First-principles data

- Cu2CdSiS4 (Pmn21): r2SCAN+rVV10 low-frequency dielectric constant 9.1
- Ca2PBr (R-3m): G₀W₀@r2SCAN (with r2SCAN's spin-orbit coupling added) calculated minimum direct band gap (G0W0+SOC) 3.10 eV, calculated direct QP gap minus fundamental QP gap (G_0W_0, SOC included) 0.03 eV
- ordered CuNI0.5Cl0.5 (Pmn2_1): r²SCAN ρ 3.87 g/cm³, decomposition energy (negative if stable) 18 meV atom⁻¹, cohesive energy 3.58 eV atom⁻¹
- Cu2Ba3S2F4 (I4/mmm): HSE06 calculated bandgap 2.90 eV
- RuMg2Ge (P6_3/mmc): r²SCAN V/N 17.4 Å³/atom
- BiAuAs6P8 (Pnma), temperature: 300: Boltzmann equation in PET-MAD, on a structure that the potential relaxed and DFT didn't fractional four-phonon scattering rate Γ_4/Γ_tot of heat-carrying phonons at 300 K from the Boltzmann transport equation (BTE) using an ML interatomic potential 6 %, κ-weighted median phonon MFP (MLIP, BTE, 300 K) 5.1 nm, lattice thermal conductivity along the a axis at 300 K from the Boltzmann transport equation with a machine learning interatomic potential 0.13 W m-1 K-1, lattice thermal conductivity κ_b at 300 K from BTE calculations with an ML potential 1.72 W m-1 K-1, lattice thermal conductivity κ_L in the c direction at 300 K from the phonon BTE with a machine learning interatomic potential 0.13 W m-1 K-1
- MnCoLiF6 (P4_2nm): r2SCAN+U ρ 3.85 g/cm³
- zinc-blende AlAs (F-43m), -0.5% uniaxial strain along [111]: PET-OMat-S (machine-learned potential) V/N 23.5 Å³/atom [expt.: unstrained AlAs (F-43m): volume 22.67 Å³/atom (diffraction)]
- α-MgH2 (P4_2/mnm), applied [001]–[100] shear of +6.75%: AM05 calculated bandgap 3.24 eV
- body-centered cubic Li: PBEsol V/N 20.1 Å³/atom [expt.: volume 21.61 Å³/atom (293 K, diffraction)]
- InTe2 (P-3m1): r2SCAN+rVV10, from the optical spectrum intraband plasma energy ħω_p 5.69 eV
- YLuCl6 (Cc): DD-r2SCANH with spin-orbit coupling lowest direct band-to-band transition energy minus band gap in DD-r2SCANH 0.18 eV
- ATS-type GeO2 at 300 K and 6 bar, 10% SF6 in N2, emptied to 0.02 bar: VASP (rev-vdW-DF2) fraction released 12.4 %
- CuLa3GeS7 (P6_3): r²SCAN (remark: without LO-TO splitting) highest-frequency Γ mode without LO–TO splitting 418 cm⁻¹
- Na2ReNCl4 (Imm2): HSE06 calculated bandgap 2.12 eV
- Ag2MnV2O8 (Cm): r2SCAN+U magnetization M 0.00 Bohr magnetons per atom